DFT results

Ag2Mg3F8 (C2/m) / DFT (r2SCAN) / vibrational entropy (50 K): 35 J/(mol K) / vibrational entropy (100 K): 99 J/(mol K) / vibrational entropy (200 K): 225 J/(mol K) / vibrational entropy (298 K): 328 J/(mol K) / vibrational entropy (600 K): 534 J/(mol K) / vibrational entropy (1000 K): 696 J/(mol K)
RbTaWO6 (Ima2) / DFT (r2SCAN) / vibrational entropy (50 K): 32.4 J/(mol K) / vibrational entropy (100 K): 77.4 J/(mol K) / vibrational entropy (200 K): 154.8 J/(mol K) / vibrational entropy (298 K): 217.8 J/(mol K) / vibrational entropy (600 K): 351.9 J/(mol K) / vibrational entropy (1000 K): 460.8 J/(mol K)
L12 LaSn3 / DFT (r2SCAN) / vibrational entropy (50 K): 44.0 J/(mol K) / vibrational entropy (100 K): 97.6 J/(mol K) / vibrational entropy (200 K): 162.0 J/(mol K) / vibrational entropy (298 K): 201.2 J/(mol K) / vibrational entropy (600 K): 270.4 J/(mol K) / vibrational entropy (1000 K): 321.2 J/(mol K)
La3WO6Cl3 (P63/m) / DFT (r2SCAN) / vibrational entropy (50 K): 26 J/(mol K) / vibrational entropy (100 K): 95 J/(mol K) / vibrational entropy (200 K): 224 J/(mol K) / vibrational entropy (298 K): 322 J/(mol K) / vibrational entropy (600 K): 526 J/(mol K) / vibrational entropy (1000 K): 686 J/(mol K)
CrVO3 (R3c) / r²SCAN+U / vibrational entropy (50 K): 1.5 J/(mol K) / vibrational entropy (100 K): 10.0 J/(mol K) / vibrational entropy (200 K): 40.5 J/(mol K) / vibrational entropy (298 K): 72.5 J/(mol K) / vibrational entropy (600 K): 145.5 J/(mol K) / vibrational entropy (1000 K): 206.0 J/(mol K)
monoclinic Y2Zr2N3 (C2/m, no. 12) / DFT (r2SCAN) / vibrational entropy (50 K): 6.3 J/(mol K) / vibrational entropy (100 K): 33.6 J/(mol K) / vibrational entropy (200 K): 98.0 J/(mol K) / vibrational entropy (298 K): 151.9 J/(mol K) / vibrational entropy (600 K): 261.8 J/(mol K) / vibrational entropy (1000 K): 348.6 J/(mol K)
cubic Y4IrIn (F-43m, no. 216) / DFT (r2SCAN) / vibrational entropy (50 K): 37.8 J/(mol K) / vibrational entropy (100 K): 104.4 J/(mol K) / vibrational entropy (200 K): 195.6 J/(mol K) / vibrational entropy (298 K): 253.2 J/(mol K) / vibrational entropy (600 K): 356.4 J/(mol K) / vibrational entropy (1000 K): 432.6 J/(mol K)
tetragonal BaLaCrO4 (I4mm, no. 107) / r²SCAN+U / vibrational entropy (50 K): 12.6 J/(mol K) / vibrational entropy (100 K): 44.8 J/(mol K) / vibrational entropy (200 K): 111.3 J/(mol K) / vibrational entropy (298 K): 164.5 J/(mol K) / vibrational entropy (600 K): 273.7 J/(mol K) / vibrational entropy (1000 K): 360.5 J/(mol K)
monoclinic Na2Ca3Si3O10 (C2/c, no. 15) / DFT (r2SCAN) / vibrational entropy (50 K): 14 J/(mol K) / vibrational entropy (100 K): 68 J/(mol K) / vibrational entropy (200 K): 202 J/(mol K) / vibrational entropy (298 K): 315 J/(mol K) / vibrational entropy (600 K): 571 J/(mol K) / vibrational entropy (1000 K): 783 J/(mol K)
monoclinic Sr2SnO2Se2 (C2/m, no. 12) / DFT (r2SCAN) / vibrational entropy (50 K): 26.6 J/(mol K) / vibrational entropy (100 K): 81.2 J/(mol K) / vibrational entropy (200 K): 167.3 J/(mol K) / vibrational entropy (298 K): 226.8 J/(mol K) / vibrational entropy (600 K): 341.6 J/(mol K) / vibrational entropy (1000 K): 429.1 J/(mol K)
orthorhombic SrCr2O4 (Pmmn, no. 59) / r²SCAN+U / vibrational entropy (50 K): 5.6 J/(mol K) / vibrational entropy (100 K): 23.8 J/(mol K) / vibrational entropy (200 K): 72.1 J/(mol K) / vibrational entropy (298 K): 118.3 J/(mol K) / vibrational entropy (600 K): 222.6 J/(mol K) / vibrational entropy (1000 K): 307.3 J/(mol K)
Nd2(SO4)3 (C2/c) / DFT (r2SCAN) / vibrational entropy (50 K): 31 J/(mol K) / vibrational entropy (100 K): 100 J/(mol K) / vibrational entropy (200 K): 224 J/(mol K) / vibrational entropy (298 K): 323 J/(mol K) / vibrational entropy (600 K): 547 J/(mol K) / vibrational entropy (1000 K): 743 J/(mol K) [measured: standard entropy 289 J/(mol K) (298 K)]
monoclinic Cs2NaVO4 (P2_1/m, no. 11) / DFT (r2SCAN) / vibrational entropy (50 K): 39.2 J/(mol K) / vibrational entropy (100 K): 95.2 J/(mol K) / vibrational entropy (200 K): 181.6 J/(mol K) / vibrational entropy (298 K): 243.2 J/(mol K) / vibrational entropy (600 K): 367.2 J/(mol K) / vibrational entropy (1000 K): 464.8 J/(mol K)
orthorhombic Mg2TaN3 (Cmc2_1, no. 36) / DFT (r2SCAN) / vibrational entropy (50 K): 5.4 J/(mol K) / vibrational entropy (100 K): 21.6 J/(mol K) / vibrational entropy (200 K): 61.8 J/(mol K) / vibrational entropy (298 K): 99.6 J/(mol K) / vibrational entropy (600 K): 186.0 J/(mol K) / vibrational entropy (1000 K): 257.4 J/(mol K)
orthorhombic GdMnGe2O7 (Cmme, no. 67) / r²SCAN+U / vibrational entropy (50 K): 11 J/(mol K) / vibrational entropy (100 K): 46 J/(mol K) / vibrational entropy (200 K): 126 J/(mol K) / vibrational entropy (298 K): 198 J/(mol K) / vibrational entropy (600 K): 359 J/(mol K) / vibrational entropy (1000 K): 491 J/(mol K)
gamma-Na2MoO4 / DFT (r2SCAN) / vibrational entropy (50 K): 22.4 J/(mol K) / vibrational entropy (100 K): 63.0 J/(mol K) / vibrational entropy (200 K): 133.0 J/(mol K) / vibrational entropy (298 K): 184.1 J/(mol K) / vibrational entropy (600 K): 289.1 J/(mol K) / vibrational entropy (1000 K): 373.8 J/(mol K) [measured: Na2MoO4 (Fd-3m): standard entropy 159.7 J/(mol K) (298.15 K, evaluated compilation)]